We ran r2SCAN on CuSbS2 (Cc) and found that its energy above hull (E_hull) is 35 meV per atom, its cohesive energy per atom is 3.38 eV atom⁻¹, its ρ is 4.80 g/cc and its formation energy per atom including spin-orbit coupling is -0.285 eV atom⁻¹. As measured, CuSbS2 (Pnma) has a formation enthalpy of -126.9 kJ/mol (powder, 298 K, EMF with a Cu+ solid electrolyte). As measured, CuSbS2 (chalcostibite, Pnma) has a density of 5.011 g/cm³ (calculated from X-ray cell). We ran r2SCAN+rVV10 on CsRbSiTeSe2 (C2/m, monoclinic) and found that its energy above hull (E_hull) is 1 meV per atom, its cohesive energy per atom is 3.44 eV atom⁻¹, its ρ is 4.01 g/cc and its formation energy per atom including spin-orbit coupling is -1.051 eV atom⁻¹. We ran r2SCAN on BaSiH6 (R-3m, rhombohedral) and found that its energy above hull (E_hull) is 18 meV per atom, its cohesive energy per atom is 2.89 eV atom⁻¹ and its ρ is 3.19 g/cc. We ran r2SCAN on YOS (Cmce, orthorhombic) and found that its energy above hull (E_hull) is 38 meV per atom, its cohesive energy per atom is 6.20 eV atom⁻¹ and its ρ is 4.57 g/cc. We ran r2SCAN on Rb2Li2SrF7 (C2/m, monoclinic) and found that its energy above hull (E_hull) is 42 meV per atom, its cohesive energy per atom is 4.11 eV atom⁻¹ and its ρ is 3.99 g/cc. We ran r2SCAN on SrTeO4 (C2/c, monoclinic) and found that its energy above hull (E_hull) is 80 meV per atom, its cohesive energy per atom is 4.45 eV atom⁻¹, its ρ is 5.39 g/cc and its formation energy per atom including spin-orbit coupling is -1.871 eV atom⁻¹. We ran r2SCAN+U+rVV10 on Mn3FeCl8 (C2/m, monoclinic) and found that its energy above hull (E_hull) is 1 meV per atom and its ρ is 3.09 g/cc. When LiTl2YCl6 (P21/c, monoclinic) is calculated with r2SCAN+rVV10, the energy above hull (E_hull) is 15 meV per atom, the cohesive energy per atom is 3.87 eV atom⁻¹, the ρ is 4.56 g/cc and the formation energy per atom including spin-orbit coupling is -1.982 eV atom⁻¹. Measurements on LiTl2YCl6 (phase not stated) find a density of 4.58 g/cm³ (single crystal, 1% Ce-doped). When Rb2Zn3Se4 (Ibam) is calculated with r2SCAN+rVV10, the energy above hull (E_hull) is 0.0 meV per atom, the cohesive energy per atom is 3.02 eV atom⁻¹ and the ρ is 4.79 g/cc. When KCuTe (P63/mmc, hexagonal) is calculated with r2SCAN+rVV10, the energy above hull (E_hull) is 2 meV per atom, the cohesive energy per atom is 3.21 eV atom⁻¹, the ρ is 4.56 g/cc and the formation energy per atom including spin-orbit coupling is -0.680 eV atom⁻¹. We ran r2SCAN+rVV10 on LiAg3HfTe4 (P-43m) and found that its energy above hull (E_hull) is 37 meV per atom, its cohesive energy per atom is 3.62 eV atom⁻¹, its ρ is 6.34 g/cc and its formation energy per atom including spin-orbit coupling is -0.521 eV atom⁻¹. When Sr6N2Te3 (I4/mmm, tetragonal) is calculated with r2SCAN+rVV10, the energy above hull (E_hull) is 70 meV per atom, the cohesive energy per atom is 4.07 eV atom⁻¹, the ρ is 4.64 g/cc and the formation energy per atom including spin-orbit coupling is -1.446 eV atom⁻¹. We ran r2SCAN+rVV10 on KLiNp2Br8 (P-1) and found that its energy above hull (E_hull) is 96 meV per atom, its cohesive energy per atom is 3.86 eV atom⁻¹, its ρ is 4.73 g/cc and its formation energy per atom including spin-orbit coupling is -1.797 eV atom⁻¹. We ran r2SCAN on CsMgVO4 (P21/m) and found that its energy above hull (E_hull) is 35 meV per atom, its cohesive energy per atom is 5.29 eV atom⁻¹ and its ρ is 3.18 g/cc. When Cs3PrEr2Te6 (C2/m, monoclinic) is calculated with r2SCAN+rVV10 (remark: 4f levels left out), the energy above hull (E_hull) is 4 meV per atom, the ρ is 5.78 g/cc and the formation energy per atom including spin-orbit coupling is -1.639 eV atom⁻¹. We ran r2SCAN+U on BaMnMoO6 (P312, trigonal) and found that its energy above hull (E_hull) is 80 meV per atom and its ρ is 4.93 g/cc.